Calculated properties

Ba2Si3O8 (P21)
functional: r2SCAN
atomic volume: 15.7 Å^3/atom
experiment: volume 15.67 Å³/atom (diffraction)

BaSrMnSe3 (Cmcm)
functional: r²SCAN+rVV10
atomic volume: 29.6 Å^3/atom